Calculations on ordered Hf₀.₅Zr₀.₅IrCoIn in P-4m2, No. 115 (-2.4% biaxial strain in the (001) plane) with v2-sregTM yield a net magnetization of 0.3 μB/atom.

With DFT-r2SCAN, we obtain for Co₄AgRu₅ in P4/mmm, No. 123 (-2% uniaxial strain along [100]) (remark: doubtful) a maximum local spin moment of 1.411 μB, a strain energy of 4.023 meV atom⁻¹ and a uniaxial stress (+ tensile, − compressive) of -5.494 GPa.

Calculations on Ga2TiO5 in C2/c with DFT-r2SCAN yield an ion-clamped dielectric constant of 4.97, an ε_ionic of 63.5, a refractive index n of 2.23, a birefringence magnitude of 0.143, a R (below Eg) of 0.145 and an αe of 11.0 Å³ per formula unit.

Calculations on anatase-type ZrO2 in I41/amd with DFT-r2SCAN yield an incompressibility of 185 GPa. In the lab, ZrO2 (P21/c) shows a bulk modulus of 159 GPa (powder, 298 K, synchrotron X-ray diffraction under hydrostatic pressure).

With DFT-r2SCAN, we obtain for Ta₄CuGe in P4/mcc, No. 124 an unscreened free-electron (Drude) plasma energy of 3.22 eV, a smallest eigenvalue of the unscreened plasma frequency tensor of 2.57 eV, an energy of the lowest plasmon mode of 19.53 eV, a solar energy absorption of an opaque layer of 45 %, a luminous transmittance T_lum for a 10 nm thin film of 18 % and a width of the photon-energy range with hyperbolic dispersion of 0.00 eV.

Calculations on CaLaMg in P4/nmm, No. 129 with DFT-r2SCAN yield a net magnetization of 0.1 μB/atom.

With HSE06 + SOC, we obtain for free holes in K₂SnCl₆ in P2₁/c, No. 14 a Seebeck coefficient at room temperature and a carrier concentration of 1e+18 cm⁻³ of 733 μV K⁻¹, a Seebeck coefficient at room temperature and a carrier concentration of 1e+19 cm⁻³ of 534 μV K⁻¹, a Seebeck coefficient at room temperature and a carrier concentration of 1e+20 cm⁻³ of 337 μV K⁻¹ and a Seebeck coefficient at room temperature and a carrier concentration of 1e+21 cm⁻³ of 146 μV K⁻¹.

With DFT-r2SCAN, we obtain for Rh₅In₃ in Cmmm, No. 65 an imaginary part of the interband dielectric function at 0.5 eV of 107, an imaginary part of the interband dielectric function at 0.75 eV of 67, an imaginary part of the interband dielectric function at 1 eV of 43, an imaginary part of the interband dielectric function at 1.25 eV of 32, an imaginary part of the interband dielectric function at 1.5 eV of 28 and an imaginary part of the interband dielectric function at 2 eV of 20.

With SCAN, we obtain for TiMnRhSn in F-43m, No. 216 (remark: doubtful: the gap is so narrow that the bands may be inverted) a hole effective mass (harmonic mean over directions) of 0.371 m_e.

With DFT-HSE06, we obtain for an oxygen divacancy (Va(O)–Va(O)) in InGaZnO₄ in P2/m, No. 10 (an ordered alloy) (remark: v_O–v_O(+4) may not be converged) an E_bind (Va(O)²⁺ + Va(O)²⁺ → (Va(O)-Va(O))⁴⁺, > 0 is attractive) of -0.51 eV.

With DFT-r2SCAN, we obtain for YSc₆Zr in P-6m2, No. 187 an ωp of 2.39 eV, an RMS Fermi velocity of 2.28 ×10⁵ m/s, an interconnect figure of merit ρλ of 21.1 ×10⁻¹⁶ Ω m², a min. plasma freq. of 1.66 eV, a maximum plasma frequency of 3.41 eV and an electrical resistivity times electron mean free path (ρ·λ) for transport along the best axis of 11.2 ×10⁻¹⁶ Ω m².

With r²SCAN shifted to the HSE06 gap, we obtain for SrCeN2 in R-3m a RI (long-wavelength limit) of 2.75, an ion-clamped dielectric constant of 7.56, a refractive index at 589 nm of 3.36, a long-wavelength refractive-index anisotropy of 0.247, a Δn at 589 nm of 0.543 and an energy at which direct absorption first reaches 1 per micrometre of 2.15 eV.